Mg3Al (#221) | PBEsol | volume 20.6 Å3/atom
RbKNa2SeS (#44) | SevenNet-0 (machine-learned potential) | volume 29.5 Å3/atom
Ca2IrCu3Ge4 (P-4m2) | r²SCAN | volume 17.4 Å3/atom
Li4BeH6 (#9) | r²SCAN | volume 9.0 Å3/atom
Sn2BiF (#1) | r²SCAN+rVV10 | volume 28.1 Å3/atom
Mo2SbP (#31) | SG4 | volume 16.5 Å3/atom
YScO3 (#74) | SCAN+rVV10 | volume 12.5 Å3/atom
CaSn8 (#194) | r²SCAN | volume 34.5 Å3/atom
SrNb2O3(PO4)2 (#166) | r²SCAN | volume 13.9 Å3/atom
ScMn2Pt9 (P4/mmm) | r²SCAN | volume 15.2 Å3/atom
PdRuIr2Te8 (#11) | r²SCAN+rVV10 | volume 24.1 Å3/atom
Zn2SbTi3O8 (#166), (10-10) plane strained biaxially by +2% | HSE06 | volume 11.6 Å3/atom
Au2S (Pn-3m) | rev-vdW-DF2 | volume 24.7 Å3/atom [experimental value: volume 21.09 Å³/atom (diffraction)]
HfZr2Ni4Bi4 (#121) | r²SCAN | volume 21.3 Å3/atom
GdY3Cu2O8 (Amm2), +1% uniaxial strain along [010] | r²SCAN | volume 12.5 Å3/atom
Re7B3 (P63mc) | r²SCAN | volume 11.9 Å3/atom
ZnZr4N3 (#194) | r²SCAN | volume 14.1 Å3/atom
Sr2HgBiP (P21/m) | r²SCAN+rVV10 | volume 32.3 Å3/atom
MnIr6Ga5 (#65) | r²SCAN | volume 13.8 Å3/atom
Ba2IrZnN (P4/mmm), -2% uniaxial strain along [110] | r²SCAN+SOC | volume 25.2 Å3/atom
IrGa4Al (#140) | r²SCAN | volume 16.6 Å3/atom
K2Ca2SbBi (P4mm) | PET-OMAD-S (machine-learned potential) | volume 38.7 Å3/atom
WSTe (#216) | PET-OMAD-S (machine-learned potential) | volume 21.8 Å3/atom
LiVPtZn (#216) | PBEsol | volume 13.1 Å3/atom
Ca16Si3Sb2Te7 (P1) | r²SCAN | volume 29.5 Å3/atom
ScNi2Pt2Au (#44), (001) plane strained biaxially by +0.8% | PET-MAD-S 1.6 (machine-learned potential) | volume 15.1 Å3/atom
RuS3Cl8 (#2) | r²SCAN+rVV10 | volume 24.3 Å3/atom
Ag3Ga6Al (#164) | r²SCAN | volume 17.1 Å3/atom
Ba3In2Te4 (#164) | r²SCAN+rVV10 | volume 39.2 Å3/atom
La3CuN (Pnma) | r²SCAN | volume 24.8 Å3/atom
Lu3Au5 (P-62m) | r²SCAN | volume 21.0 Å3/atom
TaVO4 (I41md) | r²SCAN | volume 11.0 Å3/atom